We ran DFT-r2SCAN on a two-dimensional (2D) nanosheet of As2SeS2 (strained +2% along both in-plane axes) and found that its theoretical band gap is 2.34 eV. When BeCoO2 (P41212) is calculated with r2SCAN+U, the volume is 9.3 Å³/atom. We ran DFT-r2SCAN on CdPbSe2 (P-4m2) and found that its density is 5.808 g/cm³, its mean distance to the nearest neighbour is 2.750 Å, its lattice constant a is 4.521 Å, its lattice constant c is 6.679 Å and its mean distance from the Pb site to its 4 nearest neighbours is 2.949 Å. As measured, LiGe2N3 (Cmc21) has a band gap of 4.16 eV. We ran DFT-r2SCAN on LiGe2N3 (Cmc21) and found that its theoretical least direct gap is 3.48 eV. Experiment gives HgBr (I4/mmm) a density of 7.51 g/cm³. We ran r2SCAN+rVV10 on HgBr (mercurous bromide) (P-3m1) and found that its density is 7.61 g/cm³, its energy above competing phases is 73 meV/atom and its cohesive energy is 1.53 eV/atom. We ran DFT-PBE on NaBH4 (sodium borohydride) (R-3m) and found that its volume is 9.3 Å³/atom. When NaAlSi (P4/nmm) at ambient pressure is measured, the volume is 21.03 Å³/atom (diffraction). We ran DFT (LDA) on NaAlSi (P4/nmm) (at a pressure of 2 GPa) and found that its volume is 19.0 Å³/atom. When 1T'-tantalum ditelluride (C2/m) is calculated with r2SCAN+rVV10, the exfoliation energy is 26.9 meV/Å². We ran DFT-PBE on antiperovskite Ca3NBi and found that its mean electron mass is 0.15 m_e. We ran DFT-r2SCAN on Ag2SrSnS4 (I222) and found that its density-of-states mass of the electrons is 0.323 mₑ, its electron mass in the lightest direction is 0.224 mₑ, its electron mass in the heaviest direction is 0.485 mₑ, its electrons' distance to the next band at their edge is 1.61 eV, its density-of-states mass of the holes is 0.49 mₑ and its hole mass in the lightest direction is 0.342 mₑ. When KCuP3 (Cmmm) is calculated with DFT-r2SCAN, the density is 2.45 g/cm³, the energy above competing phases is 152 meV/atom, the cohesive energy is 3.22 eV/atom and the states at Fermi level is 0.07 per eV per atom. We ran PET-OMat-S (machine-learned potential) on Pd4Co2Si3 (Amm2) and found that its shear modulus (Hill average) is 62.16 GPa and its Young's modulus (Hill average) is 167.0 GPa. We ran DFT-r2SCAN on SrBi2Ta2O9 (strontium bismuth tantalate) (I4/mmm) and found that its energy of formation is -2.58 eV/atom. When Ag2CdCl4 (Fd-3m) is calculated with r2SCAN+rVV10, the density is 4.56 g/cm³ and the cohesive energy is 2.79 eV/atom. When Hf5Al4 (P63/mcm) is calculated with DFT-r2SCAN, the density is 9.66 g/cm³, the energy above competing phases is 83 meV/atom, the cohesive energy is 5.50 eV/atom and the states at Fermi level is 0.70 per eV per atom. When half-Heusler YbAuBi is calculated with r2SCAN+rVV10, the net moment is 0.00 μB/atom. When Cs2Ag3Te2F (C2/m) is calculated with r2SCAN+rVV10, the density is 6.08 g/cm³, the energy above competing phases is 27 meV/atom and the cohesive energy is 3.18 eV/atom. We ran DFT-HSE06 on ScIrS3 (Pnma) and found that its theoretical least direct gap is 1.70 eV. When KRu2P2 (I4/mmm) is calculated with r2SCAN+rVV10, the energy of formation is -0.71 eV/atom. When K4CoO2F3 (P4/nmm) is calculated with DFT-r2SCAN, the density is 2.97 g/cm³, the energy above competing phases is 8 meV/atom and the cohesive energy is 3.99 eV/atom. We ran DFT-r2SCAN on PtTlPb (F-43m) and found that its density is 13.39 g/cm³, its energy above competing phases is 9 meV/atom, its cohesive energy is 3.72 eV/atom and its states at Fermi level is 0.38 per eV per atom. We ran DFT-PBEsol on cubic lanthanum aluminate (-3% axial strain in the [001] direction) and found that its energy relative to the unstrained cell is 9.808 meV/atom and its uniaxial stress, positive in tension is -9.975 GPa. Measurements on unstrained Mg2Sn (antifluorite, Fm-3m) find a highest zone-centre phonon of 221 cm⁻¹ (ceramic, 300 K, Raman spectroscopy). We ran DFT-PBEsol on antifluorite Mg2Sn (Fm-3m) (+1% biaxial strain in the (001) plane) (remark: without LO-TO splitting) and found that its top optical phonon is 219 cm-1. When Y5CoGe3 (P63/mcm) is calculated with DFT-r2SCAN, the density is 5.69 g/cm³, the energy above competing phases is 137 meV/atom, the cohesive energy is 4.80 eV/atom and the states at Fermi level is 0.45 per eV per atom. When Ra2P2S6 (P-1) is calculated with r2SCAN+rVV10, the change of the mean refractive index with pressure is 41.16 10⁻³ per GPa, the largest acousto-optic figure of merit for longitudinal sound is 114.5 10⁻¹⁵ s³/kg and the largest Brillouin figure n⁷p²/ρv is 1428 10⁻⁹ m² s/kg. We ran a calculation of effective masses (r2SCAN on HSE06's structure, without spin-orbit coupling) on GaS (Pnnm) and found that its hole mass in the lightest direction is 0.47 mₑ, its hole mass in the heaviest direction is 1.91 mₑ, its holes' distance to the next band at their edge is 0.86 eV, its electrons' least distance to the next band, among the states near their edge is 0.00 eV and its holes' least distance to the next band, among the states near their edge is 0.40 eV. When InB3N4 (P-43m) (under biaxial strain of +1.5% in the (001) plane, other dimensions fixed) is calculated with HSE06@PBE, the theoretical band gap is 4.49 eV. When NbFeAs (F-43m) is calculated with DFT-PBEsol, the static permittivity is 40.6. We ran DFT-r2SCAN on NaHgAs (P63mc) and found that its volume is 22.5 Å³/atom. When CaAl2Si2-type BaMg2As2 is calculated with PET-MAD-S 1.6 (machine-learned potential), the energy of formation is -1.17 eV/atom. We ran DFT-r2SCAN on PdF4 (palladium tetrafluoride) (Fdd2) and found that its mean lattice thermal conductivity with one isotope of each element at 300 K by the Boltzmann equation in r2SCAN is 3.96 W/(m K) and its share of the heat-carrying phonons' scattering that is by four-phonon collisions at 300 K by the Boltzmann equation in r2SCAN is 15 %. Measurements on unstrained CaFCl (P4/nmm) find a volume of 17.23 Å³/atom (diffraction). We ran DFT-PBEsol on PbFCl-type CaFCl ((001)-plane biaxial strain: -1.5%) and found that its volume is 16.5 Å³/atom.